DFT results

We ran DFT (LDA) on rhombohedral HgCdSe2 (space group R3m, #160) and found that its mean atomic volume is 27.8 Å^3/atom.
We ran DFT-r2SCAN on NbBe2B2 (space group I4/mmm) and found that its mean atomic volume is 8.7 Å^3/atom.
We ran DFT-r2SCAN on fluorite-type SrCl2 (space group Fm-3m) and found that its mean atomic volume is 28.3 Å^3/atom. In the lab, SrCl2 (Fm-3m) shows a volume of 28.23 Å³/atom (diffraction).
When orthorhombic LiSrGdTe3 (space group Cmcm, #63) is calculated with DFT-PBE, the mean atomic volume is 31.6 Å^3/atom.